Calculated properties

| crystal | space group | system | measured | functional | remark | harmonic heat capacity at 298 K by r2SCAN [J/(mol K)] |
|---|---|---|---|---|---|---|
| cubic La3SnN | Pm-3m, No. 221 | - | - | r2SCAN, harmonic, at constant volume | - | 119.0 |
| rock-salt SnAs | Fm-3m | - | - | r2SCAN, harmonic, at constant volume | - | 48.6 |
| monoclinic Mg16Ge7Si8CN32 | Cm, No. 8 | - | - | r2SCAN, harmonic, at constant volume | - | 1011 |
| Ti2PbC MAX phase | - | - | - | r2SCAN, harmonic, at constant volume | - | 82.8 |
| orthorhombic Ca3Pd2Zn9 | Immm, No. 71 | - | - | r2SCAN, harmonic, at constant volume | - | 336 |
| rhombohedral In6WO12 | R-3, No. 148 | - | - | r2SCAN, harmonic, at constant volume | - | 372 |
| B1 zinc oxide (ZnO) | - | - | ZnO (hexagonal, P63mc): heat capacity = 40.2 J/(mol K) (single crystal) | r2SCAN, harmonic, at constant volume | - | 42.6 |
| tetragonal Mn4Rh3Pt | I4/mmm, No. 139 | - | - | r2SCAN, harmonic, at constant volume | - | 188.0 |
| rock-salt manganese mononitride (MnN) | Fm-3m, No. 225 | - | - | r2SCAN, harmonic, at constant volume | - | 40.4 |
| rhombohedral CsZr4N5 | R-3m, No. 166 | - | - | r2SCAN+rVV10, harmonic, at constant volume | - | 199 |
| tetragonal LaThH4 | I41/amd, No. 141 | - | - | r2SCAN, harmonic, at constant volume | - | 71.4 |
| orthorhombic GeOF2 | Pna21, No. 33 | - | - | r2SCAN+rVV10, harmonic, at constant volume | relaxed again to a b axis 9% shorter than its try's | 75.2 |
| In3Zr4SnTe4 | P-42m | - | - | r2SCAN, harmonic, at constant volume | - | 289 |
| NiAs-type TiSb | P63/mmc | - | - | r2SCAN, harmonic, at constant volume | - | 47.0 |
| monoclinic Cs15AgPd8I16Cl32 | Cm, No. 8 | - | - | r2SCAN, harmonic, at constant volume | - | 1728 |
| orthorhombic RaSrGe | Pnma, No. 62 | - | - | r2SCAN, harmonic, at constant volume | - | 73.5 |
| C54-titanium disilicide (TiSi2) | - | - | heat capacity = 65.49 J/(mol K) (298 K) | r2SCAN, harmonic, at constant volume | - | 63.9 |
| zinc-blende ZnS | F-43m | - | heat capacity = 46 J/(mol K) (298.15 K, evaluated table of thermochemical data) | r2SCAN+rVV10, harmonic, at constant volume | - | 44.8 |
| rhombohedral CaLa3Rh4O14 | R-3m, No. 166 | - | - | r2SCAN, harmonic, at constant volume | - | 436 |
| monoclinic CaTeO3 (calcium tellurite) | P21, No. 4 | - | - | r2SCAN, harmonic, at constant volume | - | 99.0 |
| tetragonal YCu4Au8 | I4/mmm, No. 139 | - | - | r2SCAN, harmonic, at constant volume | - | 316 |
| hexagonal Mg2PtSi | P63/mmc, No. 194 | - | - | r2SCAN, harmonic, at constant volume | - | 90.0 |
| trigonal AcO | P-3m1, No. 164 | - | - | r2SCAN+rVV10, harmonic, at constant volume | - | 44.8 |
| cubic CsBaP | F-43m, No. 216 | element: Ba | - | r2SCAN, harmonic, at constant volume | - | 73.2 |